First-principles data

C14H8CuF4N4O4 (P-1)
functional: r²SCAN+rVV10 and HSE06
centre of the most intense infrared absorption band: 3278 cm^-1
infrared intensity I<sub>IR</sub> of the strongest IR-active phonon: 3232 km/mol
total infrared intensity: 11747 km/mol
maximum polar LO phonon wavenumber: 3312 cm^-1

monoclinic La<sub>4</sub>Ni<sub>2</sub>Cu (Cc)
functional: DFT-r2SCAN
ρλ product along the least favorable axis: 35.0 ×10⁻¹⁶ Ω m²

monoclinic barium tungsten oxide (P2<sub>1</sub>/m)
functional: DFT-r2SCAN
G: 38.9 GPa
Young's modulus (Y): 95.4 GPa
Poisson ratio: 0.23
mass per unit volume: 7.13 g/cm3
bulk modulus −V(∂P/∂V): 45.2 GPa
A^U: 3.5
experiment: BaWO4 (scheelite, I41/a): bulk modulus 52 GPa (300 K, powder x-ray diffraction under pressure); BaWO4 (tetragonal, I41/a): density 6.4 g/cm³

Ce2NaRb3Se6 (No. 12)
functional: DFT-HSE06
calculated direct gap E<sub>g</sub>^dir: 2.09 eV
calculated electronic band gap E<sub>g</sub> with SOC included: 1.94 eV

monoclinic Ba<sub>2</sub>VO<sub>3</sub>(PO<sub>4</sub>) (Cm)
functional: DFT-r2SCAN
mean longitudinal optical phonon energy: 44 meV

Ca2BrClF2 (P4mm), at 300 K
functional: r²SCAN+rVV10
v<sub>median</sub> of heat carriers along the axis of largest κ: 2.0 km s⁻¹
median relaxation time of heat-carrying phonons along the highest-κ direction: 3.3 ps

TiPt2Zn2 (Cmmm)
functional: DFT-r2SCAN
L* value: 75
CIE 1976 a* coordinate: 4
CIE 1976 b* coordinate: 4
C*<sub>ab</sub>: 6

tetragonal CaMg<sub>2</sub>Sn<sub>2</sub> (I4/mmm)
functional: DFT-r2SCAN
zz component of the Ca electric-field-gradient tensor in its principal axis system: 0.33 ×10²¹ V/m²
electric field gradient asymmetry η at the calcium nucleus: 0.00
magnitude of the Ca quadrupole coupling constant: 0.327 MHz
maximum calcium nuclear quadrupole resonance (NQR) frequency: 0.070 MHz
zz component of the Mg electric-field-gradient tensor in its principal axis system: -0.21 ×10²¹ V/m²
electric field gradient asymmetry η at the magnesium nucleus: 0.00

Mg2HgCdSe4 (I-42m), Li on Hg's site, in the growth that favours it most
functional: r²SCAN+rVV10 with HSE06 band edges
remark: further charges may be stable
formation energy for E<sub>F</sub> in the middle of the band gap: 0.36 eV

VNi5 (F-43m)
functional: SevenNet-0 (machine-learned potential)
Hill shear modulus: 59.08 GPa
Young's modulus E in the Hill approximation: 159.1 GPa
C<sub>11</sub>: 230.1 GPa
C<sub>12</sub>: 143.7 GPa
C<sub>44</sub>: 72.85 GPa
polycrystalline Poisson's ratio ν (Hill average): 0.346

rhombohedral PdAg<sub>6</sub>Au<sub>12</sub> (R-3)
functional: DFT-r2SCAN
plasma energy ħω_p: 6.97 eV
v<sub>F</sub>,rms: 10.9 ×10⁵ m/s
ρ<sub>0λ</sub> product: 11.5 ×10⁻¹⁶ Ω m²
minimum plasma energy ħω_p: 6.94 eV
maximum plasma energy ħω_p: 7.04 eV
product of bulk resistivity and mean free path (ρ<sub>0λ</sub>) along the optimal axis: 11.2 ×10⁻¹⁶ Ω m²

rhombohedral TaCoSi (R-3m)
functional: DFT-r2SCAN
remark: doubtful: the gap is so narrow that the bands may be inverted
hole effective mass m<sub>h</sub>* harmonically averaged over directions: 1.263 m_e

P42/mnm RuO2(110) on Fm-3m Al(100)
functional: r²SCAN+rVV10
interfacial work of separation: 3.37 J/m2
shortest interatomic distance across the interface: 1.76 Å
work function difference (film minus the substrate): 1.12 eV

orthorhombic radium carbonate(101) surface (Pmmn)
functional: r²SCAN+rVV10
surface energy σ: 0.6 J/m2

tetragonal LaAgTiO<sub>4</sub>(101) surface (P4/nmm), outermost layer O, subsurface La, from the bulk band edges
functional: DFT-HSE06
surface ionization potential: 6.3 eV

tetragonal stannous oxide, C<sub>i</sub> migration, q = -2
functional: DFT-HSE06
remark: In r2SCAN a form with the displaced host atom further from the guest, or the host further rearranged, lies up to 0.8 eV below the lowest compact form
2D migration barrier in the (0 0 1) plane: 1.44 eV

HoNi2P2 (I4/mmm, no. 139)
functional: DFT-r2SCAN
spectral reflectance R(λ) at 450 nm: 43 %
spectral reflectance R(λ) at 550 nm: 43 %
spectral reflectance R(λ) at 633 nm: 47 %
spectral reflectance R(λ) at 650 nm: 49 %

double perovskite Ba2CdWO6
functional: HSE06+BSE
binding energy of the lowest Q = 0 exciton: 1.248 eV
lowest optically allowed excitonic transition energy: 3.892 eV
refractive index at λ = 589 nm from the Bethe–Salpeter equation: 2.184

orthorhombic VCoNiRh (Pmmm)
functional: DFT-r2SCAN
spectral reflectance R(λ) at 450 nm: 69 %
spectral reflectance R(λ) at 550 nm: 70 %
spectral reflectance R(λ) at 633 nm: 69 %
spectral reflectance R(λ) at 650 nm: 69 %

Al<sub>0.9375</sub>Ga<sub>0.0625</sub>P/Al<sub>0.8125</sub>Ga<sub>0.1875</sub>As<sub>0.6875</sub>P<sub>0.3125</sub> heterojunction, strained to GaAs (110)
functional: HSE06+SOC
conduction-band edge of the second layer above that of the first layer: 0.251 eV
valence-band edge of the first layer above that of the second layer: -0.304 eV
calculated energy gap of the first layer: 2.034 eV
calculated energy gap of the second layer: 1.981 eV

orthorhombic Ti<sub>4</sub>PtN<sub>2</sub> (Cmcm)
functional: DFT-r2SCAN
ρλ product along the least favorable axis: 26.2 ×10⁻¹⁶ Ω m²

hexagonal Ca<sub>3</sub>NiAl<sub>3</sub>Si<sub>2</sub>(10-10) surface (P-62m), 11.8 Å thick film
functional: PBEsol+DMFT
maximum long-time d-shell magnetic moment in the paramagnetic phase: 0.042 μB
max. d-shell μ<sub>inst</sub>: 0.954 μB
effective mass enhancement: 1.036

CeAg2Si2 (I4/mmm, no. 139)
functional: DFT-r2SCAN
magnetic moment per atom: 0.0 μB per atom

monoclinic ordered Ge<sub>5</sub>Sn<sub>1.5</sub>Si<sub>0.5</sub>C (Cm), +2.4% axial strain in the [010] direction
functional: DFT-r2SCAN
unit-cell edge length a: 13.52 Å
cell parameter along the b axis: 8.022 Å
c-axis length: 7.872 Å
mass per unit volume: 5.402 g/cm3
avg. NN distance r<sub>NN</sub>: 2.269 Å
shortest Si nearest-neighbour distance: 2.022 Å